{"formula": "LaPt3Se4", "sg": "Pm-3n, #223", "xc": "r2SCAN+rVV10", "calculated energy band gap [eV]": 0.00}
{"formula": "CdTiO3", "sg": "Pna21", "experiment": "CdTiO3 (phase not stated): band gap = 2.8 eV", "xc": "r2SCANh", "calculated energy band gap [eV]": 3.73}
{"formula": "TiPt7", "sg": "I4/mmm", "case": "(100) surface, 5.8 Å film", "xc": "PBEsol+DMFT", "calculated energy band gap [eV]": 0.00}
{"formula": "MnCaSe2", "sg": "R-3m, #166", "xc": "AM05", "remark": "not the ground state; doubtful: the gap is so narrow that the bands may be crossed or inverted", "calculated energy band gap [eV]": 0.04}
{"formula": "HfSeI", "sg": "Pmmn, #59", "xc": "rev-vdW-DF2", "calculated energy band gap [eV]": 0.00}
{"formula": "PrPd2Ga3", "sg": "P6/mmm, #191", "xc": "DFT (PBEsol)", "remark": "4f levels left out", "calculated energy band gap [eV]": 0.00}
{"formula": "Y7ScO12", "sg": "C2/c, #15", "xc": "HSE06 hybrid DFT", "calculated energy band gap [eV]": 5.54}
{"formula": "TiSi2C3", "sg": "P3m1, #156", "case": "-3% axial strain along [0001] at fixed cross-section", "xc": "HSE06 hybrid DFT", "calculated energy band gap [eV]": 2.13}
{"formula": "Rb3SmY2Se6", "sg": "C2/m", "xc": "HSE06 hybrid DFT", "remark": "4f levels left out", "calculated energy band gap [eV]": 2.73}
{"formula": "RbMgRhCl6", "sg": "P312, #149", "xc": "GW (G₀W₀@HSE06)", "calculated energy band gap [eV]": 5.03}
{"formula": "ordered Hg0.5Zn0.5S0.75Te0.25", "sg": "R3m, #160", "case": "cell parameters taken from Cd2Zn2S3Te", "xc": "HSE06 hybrid DFT", "calculated energy band gap [eV]": 0.00}
{"formula": "GaCr3N2", "sg": "Cmcm, #63", "xc": "r2SCAN meta-GGA", "calculated energy band gap [eV]": 0.00}
{"formula": "Mg2Pt9Ir", "sg": "P4/mmm, #123", "xc": "HSE06 hybrid DFT", "calculated energy band gap [eV]": 0.00}
{"formula": "ScTe", "sg": "P6_3/mmc, #194", "case": "4.5 GPa", "xc": "DFT (PBEsol)", "calculated energy band gap [eV]": 0.00}
{"formula": "AgCdGaTe3", "sg": "Cm, #8", "xc": "G0W0 with spin-orbit coupling", "calculated energy band gap [eV]": 0.72}
{"formula": "In6N2P3As", "sg": "P3m1, #156", "xc": "HSE03", "calculated energy band gap [eV]": 0.00}
{"formula": "chalcopyrite AgAlS2", "case": "1 GPa", "experiment": "AgAlS2 (I-42d): band gap = 3.19 eV (the energy of the direct band-edge exciton, at 300 K, by thermoreflectance spectroscopy, on a single crystal)", "xc": "HSE06 hybrid DFT", "calculated energy band gap [eV]": 3.22}
{"formula": "ordered Rb0.5Li0.5GaBr4", "sg": "R-3, #148", "xc": "HSE06 hybrid DFT", "calculated energy band gap [eV]": 4.79}
{"formula": "WPd2Au", "sg": "R-3m", "xc": "HSE06 hybrid DFT", "calculated energy band gap [eV]": 0.00}
{"formula": "MgZn2SSe2", "sg": "P3m1, #156", "xc": "r2SCAN0", "calculated energy band gap [eV]": 1.80}
{"formula": "Ca2CoRu3Si4", "sg": "P-4m2, #115", "xc": "r2SCAN meta-GGA", "calculated energy band gap [eV]": 0.00}
{"formula": "HfAgZn", "sg": "P-6m2", "xc": "r2SCAN meta-GGA", "calculated energy band gap [eV]": 0.00}
{"formula": "GeNb2Te4", "sg": "P2_1/c, #14", "xc": "HSE06 hybrid DFT", "calculated energy band gap [eV]": 0.24}
{"formula": "Pt2Te2Se", "sg": "R-3m, #166", "xc": "HSE06 hybrid DFT", "calculated energy band gap [eV]": 0.00}
{"formula": "Na3Tl3AgCl8", "sg": "C2/m, #12", "xc": "r2SCAN+rVV10", "calculated energy band gap [eV]": 0.20}
{"formula": "HfZrO2Se2", "sg": "Pmm2", "case": "at 10 GPa", "xc": "GLLB-SC", "calculated energy band gap [eV]": 1.84}
{"formula": "Sr2Zn3Al4Sn", "sg": "P-4m2", "xc": "r2SCAN meta-GGA", "calculated energy band gap [eV]": 0.00}
{"formula": "HfZrSb", "sg": "Pnma", "xc": "r2SCAN meta-GGA", "calculated energy band gap [eV]": 0.00}
{"formula": "TbErCl6", "sg": "C2", "xc": "HSE06 hybrid DFT", "remark": "4f levels left out", "calculated energy band gap [eV]": 5.97}
{"formula": "AuBiO2", "sg": "P2_1/m, #11", "xc": "M06-2X", "calculated energy band gap [eV]": 4.44}
{"formula": "Be2GaPN4", "sg": "I-42m, #121", "xc": "HSE06 hybrid DFT", "calculated energy band gap [eV]": 4.73}
{"formula": "pyrite FeS2", "sg": "Pa-3", "case": "at 5 GPa", "xc": "DSH", "calculated energy band gap [eV]": 2.40}